First-principles data

formula	space group	system	expt.	functional	remark	result
RbCs2Bi	Fm-3m	-	-	DFT-HSE06	-	energy of formation -0.33 eV per atom
TlThSe2Cl	P21/m	-	-	r²SCAN+rVV10	-	energy above hull 59 meV/atom; cohesive energy 4.75 eV/atom; density 6.33 g/cm³; formation energy with spin-orbit coupling -1.633 eV/atom
Cs2CeAg2S4	C2/m	-	-	r²SCAN+rVV10	-	electron density of states mass 27 m_e; effective density of conduction states at 300 K 3.6e+21 per cm³; distance to the next conduction band 0.01 eV; hole mass 1.6 m_e; hole density of states mass 4.3 m_e; effective density of valence states at 300 K 2.2e+20 per cm³
rhombohedral perovskite LaAlO3	-	-	bulk modulus = 177 GPa (rhombohedral perovskite, XRD)	DFT-PBE	-	bulk modulus 180 GPa
HoPtF7	P21/c	-	-	DFT-r2SCAN	-	volume 13.8 Å³ per atom
C3H5I5NNb	Pna21	-	-	rVV10	without LO-TO splitting	top optical phonon 3034 cm⁻¹
MgS0.125Se0.5625Te0.3125/Zn0.125Cd0.875S0.625Se0.375 heterojunction, pseudomorphic on CdS0.5625Se0.4375(110)	-	-	-	HSE06 with spin–orbit coupling	-	electron barrier from the first layer into the second -1.248 eV; hole barrier from the first layer into the second 0.162 eV; calculated first layer's gap 2.827 eV; calculated second layer's gap 1.742 eV
GaS	R-3m	holes	-	r²SCAN with spin–orbit coupling	-	highest power factor over relaxation time (300 K) 7.3 ×10¹⁰ W/(m K² s); highest power factor over relaxation time (600 K) 17 ×10¹⁰ W/(m K² s); highest power factor over relaxation time (900 K) 28 ×10¹⁰ W/(m K² s)
Pnma TiSi(001)/F-43m ZnS(110) interface	-	-	-	r²SCAN+rVV10	this method failed a lab check: work of separation	work of separation 1.02 J/m²
anorpiment (As2S3)	P-1	-	As2S3 (monoclinic alpha (orpiment), P21/c): band gap = 2.7 eV (optical absorption)	GW (G0W0@r²SCAN)	-	calculated widest gap near the Fermi level 2.749 eV; calculated gap between filled and empty levels 2.749 eV
Bi4In2S9	P-3c1	(01-12) surface plane, top layer S, then 2 S	-	r²SCAN+rVV10	-	tensile surface stress averaged over directions 0.2 N/m
Li3LaAs2	P-3m1	at 300 K	-	DFT-r2SCAN	-	frequency below which heat is carried in 100 nm grains (50%) 67 cm-1; frequency below which heat is carried in 100 nm grains (90%) 141 cm-1
BaLa2PdO5	P4/mbm	K on Ba's site	-	r²SCAN with HSE06 band edges	further charges may be stable	transition level above valence band (0/-1) 0.65 eV; transition level below conduction band (0/-1) 3.62 eV
VCo2Pt2	Cmcm	-	-	DFT-r2SCAN	-	magnetisation 0.40 T; spin polarisation at Fermi level -50 %
Co2PtCu	P4mm	-	-	PET-OMat-S (machine-learned potential)	-	lowest optical phonon at the zone centre (negative if imaginary) 105.4 cm⁻¹
Sc4Zr3O12	P1	-	-	DFT-r2SCAN	-	shear modulus 80.5 GPa; Young's modulus 212 GPa; Poisson ratio 0.32; density 4.81 g/cm³; hydrostatic bulk modulus 193 GPa; universal anisotropy index 0.61
GeSn3S7Se	R3m	-	-	DFT-HSE06	-	calculated band gap 1.45 eV
YBiO3	R3c	holes	-	r²SCAN with spin–orbit coupling	-	highest power factor over relaxation time (300 K) 15 ×10¹⁰ W/(m K² s); highest power factor over relaxation time (600 K) 25 ×10¹⁰ W/(m K² s); highest power factor over relaxation time (900 K) 25 ×10¹⁰ W/(m K² s)
non-crystalline Ge34Si30Te36 (at.%)	-	-	-	r²SCAN with HSE06's shift	a learned potential made the glass	refractive index at 1550 nm 4.159
Fm-3m LaH2(110)/Ia-3 Sc2O3(110) interface	-	-	-	r²SCAN+rVV10	this method failed a lab check: work of separation	work of separation 1.21 J/m²
NdNbO4	C2/c	at 600 K	-	DFT-r2SCAN	-	frequency below which heat is carried in 100 nm grains (50%) 83 cm-1; frequency below which heat is carried in 100 nm grains (90%) 408 cm-1
KLaO2	R-3m	-	-	DFT-r2SCAN	-	hole mass (in the ab plane) 2.4 m_e; hole mass (along c) 8.8 m_e
Ti2Ta3B6	Cmmm	-	-	DFT-r2SCAN	-	interband ε2 (3 eV) 16; interband ε2 (5 eV) 11
CoNi4Cu	P4/mmm	-	-	DFT-r2SCAN	-	net moment 0.74 μB per atom
NbZn2Ga	P4/mmm	-	-	SevenNet-l3i5 (machine-learned potential)	-	energy of formation -0.28 eV per atom
Mg3SnSe4	I-42m	-	-	r²SCAN+rVV10	elastically unstable	elastic constant (C11) 53.9 GPa; elastic constant (C12) 41.2 GPa; elastic constant (C13) 41.6 GPa; elastic constant (C33) 50.2 GPa; elastic constant (C44) -12.4 GPa; elastic constant (C66) 3.2 GPa
In4SnTe7	Pmn21	-	-	r²SCAN+rVV10	-	energy of formation -0.36 eV per atom
BiCuSnTe3	P21/m	-	-	r²SCAN+rVV10	-	elastic constant (C11) 45.8 GPa; elastic constant (C12) 45.0 GPa; elastic constant (C13) 9.3 GPa; elastic constant (C22) 79.2 GPa; elastic constant (C23) 9.7 GPa; elastic constant (C33) 44.4 GPa
Ba3Sc2S6	R-3c	-	-	DFT-HSE06	-	calculated band gap 2.84 eV
Pb3SeTe2	P-3m1	-	-	DFT-PBEsol	-	energy of formation -0.42 eV per atom
Ti6Pd7Al16	Fm-3m	-	-	DFT-r2SCAN	-	vibrational free energy (50 K) 43 meV/atom; vibrational free energy (100 K) 40 meV/atom; vibrational free energy (200 K) 27 meV/atom; vibrational free energy (298 K) 4 meV/atom; vibrational free energy (600 K) -108 meV/atom; vibrational free energy (1000 K) -314 meV/atom
Sb3AsTe3	P21/m	-	-	r²SCAN+rVV10	-	energy of formation -0.04 eV per atom